First-principles data

1. LiPbF₃ in R3̄, rhombohedral: r²SCAN+rVV10 formation energy from the elements -2.66 eV atom⁻¹
2. CsCu₂Cl₃ in Cmcm, orthorhombic: r²SCAN+rVV10 m*_DOS,e 0.41 m₀, minimum directional electron effective mass 0.42 m₀, electron effective mass in the heaviest direction 0.42 m₀, CB to CB+1 separation ΔE at the CBM k-point 1.62 eV, hole DOS mass 10.45 m₀, mh* along the lightest direction 8.17 m₀
3. LaZn₂ in P6/mmm, hexagonal: DFT (PBE) K0 51 GPa
4. ordered Hf₀.₂₅Zr₀.₇₅N in Cmmm, orthorhombic: rSCAN (remark: doubtful: it includes the strain energy of another functional's geometry) formation energy from the elements -2.01 eV atom⁻¹
5. zinc-blende ZnSe in F-43m, -1% uniaxial strain along [001]: DFT (PBE) harmonic average of the effective mass of holes over crystal directions 0.208 m₀, energy relative to the unstrained structure 0.341 meV/atom, uniaxial stress σ (positive in tension) -0.456 GPa; vs experiment: unstrained ZnSe (zincblende, F-43m): hole mass = 0.6 m_e (300 K)
6. ZrMn₂ in P6₃/mmc, hexagonal: DFT (r2SCAN) magnetization M 0.00 μB per atom
7. LiCa₂NF₂ in Immm, orthorhombic: hybrid DFT (HSE06) computed energy band gap 2.89 eV
8. RbTlO₂ in R3̄m, rhombohedral: PET-MAD-S 1.6 (machine-learned potential) orientation-averaged phonon thermal conductivity at room temperature 4.212 W/mK, 300 K lattice thermal conductivity (LTC) transverse to the c axis 4.658 W/mK, lattice thermal conductivity κL along c at room temperature 3.319 W/mK, average lattice thermal conductivity of the isotopically pure crystal at room temperature 4.229 W/mK
9. Cd₃In₂GeO₈ in Cm, monoclinic, uniaxially strained by -2% along [100]: DFT (PBE) harmonic average of the effective mass of holes over crystal directions 4.001 m₀
10. orthorhombic LaFeO3 in Pnma, double counting: following, kelvin: 600: PBEsol+DMFT at 600 K spectral weight on magnetic ions normalised to the total at the poorer edge of the DMFT energy gap, assigned 0 if there is no gap or a broad band sets it 40 %
11. K₂NaCl₃ in Cmmm, orthorhombic: r²SCAN, of the electrons alone, at long wavelengths refractive index 1.514, optical birefringence 0.002
12. thortveitite-type In2Ge2O7 in C2/m, +2.4% biaxial strain in the (010) plane: DFT (PBE) energy relative to the unstrained structure 8.191 meV/atom, mean biaxial stress (tension positive) 4.237 GPa
13. Zr2NbCN2 in P-3m1, on the lattice of Zr2VCN2: DFT (PBEsol) DOS within ~0.2 eV of EF 0.284 states/eV per atom, Drude ħω_p (rms average over x, y and z) 6.116 eV, basal-plane Drude plasma energy ħω_p 6.087 eV, intraband plasma frequency ωp (E ∥ c) 6.174 eV, directionally averaged resistivity–mean free path product 10.12 10⁻¹⁶ Ω m², resistivity–mean free path product in the basal plane 9.701 10⁻¹⁶ Ω m²
14. RbSrAs in P4/nmm: DFT (r2SCAN) cell volume per atom 39.7 A^3/atom
15. La₂NCl in R3̄m, rhombohedral: r²SCAN+rVV10 cell volume per atom 21.7 A^3/atom
16. TiMn2 in Fd-3m, no spin: DFT (r2SCAN) density 7.05 g/cm³, E_coh per atom 3.67 eV atom⁻¹, total DOS at the Fermi energy 1.672 per eV per atom
17. wurtzite AlN, under 4.5 GPa: mBJ harmonic average of the effective mass of holes over crystal directions 0.754 m₀
18. TlPbTe2Cl2 in Cmcm: r²SCAN+rVV10 spectral width of the transparent region above the lowest plasmon frequency 0.00 eV, width of the hyperbolic energy window 1.90 eV, chroma 27, color coordinate L* 68, a* value 22, b* component in CIE L*a*b* color space 16
19. (112̄0)-oriented SnGe₂SeTe₂ surface in P3m1, trigonal, 8.4-Å-thick slab: DFT (LDA) surface energy σ 0.36 J m-2
20. YMnFe in Imma: DFT (r2SCAN) density 6.02 g/cm³, energy relative to competing phases 119 meV/atom, E_coh per atom 3.94 eV atom⁻¹, total DOS at the Fermi energy 1.19 per eV per atom
21. TiO(C₄O₄) in P4, tetragonal: r²SCAN+rVV10 formation energy from the elements -1.29 eV atom⁻¹
22. Hf₅Ni₅Al₃Sb₂ in C2, monoclinic: DFT (r2SCAN) formation energy from the elements -0.65 eV atom⁻¹
23. BaPd₄Ge₁₂ in Im3̄, cubic: DFT (r2SCAN) magnetization M 0.00 μB per atom
24. Na₅Ag₂Cl₇ in R3̄m, rhombohedral: r²SCAN+rVV10 computed energy band gap 2.63 eV
25. SrY₃Te₄ in Pm3̄m, cubic: DFT (r2SCAN) formation energy from the elements -1.59 eV atom⁻¹
26. BaCu2S2 in I4/mmm: hybrid DFT (HSE06) computed energy band gap 1.44 eV; vs experiment: BaCu2S2 (phase not stated): band gap = 2.3 eV
27. CaPb2As2 in R-3m: r²SCAN+rVV10 formation energy from the elements -0.65 eV atom⁻¹
28. CsSrSb in P4/nmm, tetragonal: r²SCAN+rVV10 density 4.02 g/cm³, energy relative to competing phases -48 meV/atom, E_coh per atom 2.84 eV atom⁻¹
29. InAlO3 in R3c: DFT (r2SCAN) conduction-band effective mass 0.32 m₀
30. rock-salt MgO, biaxial ε∥ = +2%, (110) plane: DFT (PBEsol) cell volume per atom 9.6 A^3/atom; vs experiment: unstrained MgO (Fm-3m): volume = 9.33 Å³/atom (diffraction)
31. La₂NF in R3̄m, rhombohedral: DFT (PBEsol) ratio of the largest to the smallest principal resistivity 2.88, electron-phonon resistivity at room temperature along the direction of highest conductivity 16.30 uOhm cm, 300 K nanowire resistivity for a square cross section 8 nm on a side 30.9 uOhm cm, τ_Drude(300 K) 12.3 fs, PBEsol plasma energy 4.37 eV, ρph(77 K) from Ziman's resistivity formula 3.12 uOhm cm
32. TiMo in Pm3̄m, cubic, at the lattice parameters of TiRu: DFT (PBE) DOS within ~0.2 eV of EF 1.580 states/eV per atom, ⟨vF⟩ 4.456 10⁵ m/s